Q: What does HSE give for RbScS2 in R-3m?
A: The volume is 24.3 Å³/atom.
As measured, it has a volume of 23.98 Å³/atom (293 K, diffraction).

Task: estimate the GGA-PBEsol result for Ti3Pt2Au in P4/mmm.
Answer: density of states within about 0.2 eV of the Fermi level 1.207 states/eV per atom

Task: estimate the r²SCAN result for RhPd6Pt5 in Immm.
Answer: Curie temperature 375 K, mean field temperature 524 K, Curie Weiss temperature 457 K and magnon bandwidth 873 meV

Task: estimate the HSEsol result for CdAlSbTe in Cc.
Answer: net moment 0.00 μB/atom

Task: estimate the r²SCAN result for Zr2FeIn in P4/mmm (remark: doubtful: it relaxed to a cell whose proportions differ from the given one's by over 8%).
Answer: energy of formation -0.24 eV/atom

Task: estimate the r²SCAN result for the 193Ir Mössbauer spectrum of Rb4IrO4 in I4/m.
Answer: isomer shift against Ir metal (Ir) 1.65 mm/s

Q: What does HSE give for monoclinic Cu2GeS3 in Cc?
A: The energy of formation is -0.43 eV/atom.
Experiment gives Cu2GeS3 (Cc) a formation enthalpy of -0.39 eV/atom (298 K, EMF).

Q: What does r²SCAN give for CaYZnAl in P4mm?
A: The bulk modulus is 49 GPa.

Q: What does HSE give for Pb4SnSe3Te2 in I4mm (+2% (001) biaxial strain)?
A: The lattice constant a is 4.541 Å, the lattice constant c is 31.39 Å, the density is 7.386 g/cm³, the mean distance to the nearest neighbour is 3.006 Å, the shortest distance from Pb to its first shell of neighbours is 2.955 Å and the longest distance from Pb to its first shell of neighbours is 3.457 Å.

Q: What does a learned potential, on a structure that the potential relaxed and DFT didn't give for SbTe3 in Im-3m?
A: The volume by a learned potential, on a structure that it relaxed and DFT didn't is 30.77 Å³ per atom, the formation energy by a learned potential, on a structure that it relaxed and DFT didn't is 0.038 eV per atom and the energy above rivals by a learned potential, on a structure that it relaxed and DFT didn't is 117 meV per atom.

Q: What does r²SCAN give for La3Rh4Bi2Sb2 in P-3m1?
A: The colour CIELAB (L*) is 75, the colour CIELAB (a*) is -4, the colour CIELAB (b*) is 2 and the colour CIELAB (C*) is 5.

Task: estimate the r²SCAN+rVV10 result for the La3ZnO(011) surface in Imma (outermost layer half a plane of O, subsurface La).
Answer: tensile surface stress averaged over directions 1.2 N/m

Task: estimate the r²SCAN result for SrPdAsO6 in P312.
Answer: absorption of a small sphere in water (400 to 700 nm) 4.2 μm²/μm³ and absorption of a small sphere in water (700 to 1350 nm) 8.1 μm²/μm³

Q: What does PET-OMAD-S (machine-learned potential) give for RbSbSeTe in R3m?
A: The shear modulus (Hill average) is 15.07 GPa, the Young's modulus (Hill average) is 38.51 GPa, the elastic constant C11 is 50.93 GPa, the elastic constant C12 is 16.27 GPa, the elastic constant C13 is 20.40 GPa and the elastic constant C33 is 43.78 GPa.

Task: estimate the r²SCAN+U result for HfVO3 in Pnma.
Answer: density 8.28 g/cm³ and energy above competing phases 115 meV/atom

Task: estimate the r²SCAN result for a slab model of the (001) surface of Ir2O2F3 (thickness t ≈ 11 Å (ordered-cell indices), Cl substitution at the outermost F sites).
Answer: net moment 0.13 μB/atom

Task: estimate the WC result for Ga3AlPBi2As in Pmm2 (remark: doubtful: it includes the strain energy of another functional's geometry).
Answer: energy of mixing from Ga3AlPAs3 and Ga3AlPBi3 in the Pmm2 structure 49.49 meV/atom

Task: estimate the HSE result for CaNiTi2O6 in C2/c.
Answer: sizes of the largest moments within atomic spheres (Ni) 1.70 μB

Q: What does r²SCAN give for Li2Sc2NpS6 in C2/m?
A: The distance to the next valence band of its spin is 0.00 eV.

Q: What does r²SCAN give for Co2Rh3 in Immm?
A: The nearest neighbours (Co–Rh) is 2.48 Å and the nearest neighbours (Rh–Rh) is 2.65 Å.

Task: estimate the BEEF-vdW result for YPd4Al8 in I4/mmm.
Answer: net moment 0.00 μB/atom

Task: estimate the r²SCAN result for La2Ni2Zn in Immm.
Answer: bulk modulus 75 GPa

Task: estimate the r²SCAN+rVV10 result for Zn3BeTe4 in I-42m (at T = 300 K).
Answer: lattice thermal conductivity 16 W/(m K), isotopically pure lattice thermal conductivity 17 W/(m K), lattice thermal conductivity in 100 nm grains 5.4 W/(m K), lattice thermal diffusivity 11 mm²/s, isochoric heat capacity 1.45 MJ/(m³ K) and heat capacity weighted anharmonic linewidth percent of frequency 0.71

Task: estimate the r²SCAN result for Cu2GaAlSe4 in I-42m.
Answer: mean Bader charge (Cu) 0.41 e, mean Bader charge (Ga) 1.07 e, mean Bader charge (Al) 2.19 e and mean Bader charge (Se) -1.02 e